Computed values

Q: What does DFT (r2SCAN) give for CsCu3Si4O12 (space group C2/m) (remark: the magnetic order is undecided)?
A: The magnetization M is 0.20 μB per atom.

Q: What does DFT-LDA give for FeB (space group Cmcm)?
A: The magnetization M is 0.00 μB per atom.
As measured, FeB (Pnma) has a saturation moment per atom of 0.549 μB (powder, magnetometry).

Q: What does DFT (r2SCAN) give for MgRuB (space group P6222)?
A: The magnetization M is 0.00 μB per atom.

Q: What does r2SCANh give for ordered Hg0.5Cd0.5O (space group C2/m)?
A: The magnetization M is 0.00 μB per atom.

Q: What does r2SCAN+rVV10 give for 1T-Gd2CCl2 (remark: the magnetic order is undecided)?
A: The magnetization M is 0.00 μB per atom.

Q: What does r2SCAN+U give for Rb2NiF6 (space group Fm-3m)?
A: The magnetization M is 0.00 μB per atom.

Q: What does DFT (r2SCAN) give for TiMoB4 (space group Immm)?
A: The magnetization M is 0.00 μB per atom.

Q: What does r2SCAN+U give for Mn2O3(OH) (space group Pc)?
A: The magnetization M is 1.00 μB per atom.

Task: estimate the DFT (PBEsol) result for ThCoAl (space group C2/m).
Answer: magnetization M 0.00 μB per atom

Q: What does DFT (r2SCAN) give for V3B4 (space group P-4m2)?
A: The magnetization M is 0.00 μB per atom.

Task: estimate the r2SCAN+rVV10 result for TlMgScS3 (space group P2/m).
Answer: magnetization M 0.00 μB per atom

Task: estimate the DFT (r2SCAN) result for Ba2SrNbO5(OH) (space group P21).
Answer: magnetization M 0.00 μB per atom

Q: What does r2SCANh give for LiBaTaSe4 (space group I222)?
A: The magnetization M is 0.00 μB per atom.

Q: What does DFT (r2SCAN) give for PaRh6GaAs3 (space group P-6m2)?
A: The magnetization M is 0.00 μB per atom.

Task: estimate the DFT (r2SCAN) result for Hf2Ge3Sb (space group P21/m).
Answer: magnetization M 0.00 μB per atom

Q: What does DFT (r2SCAN) give for Sr2MnGaO5 (space group P1)?
A: The magnetization M is 0.00 μB per atom.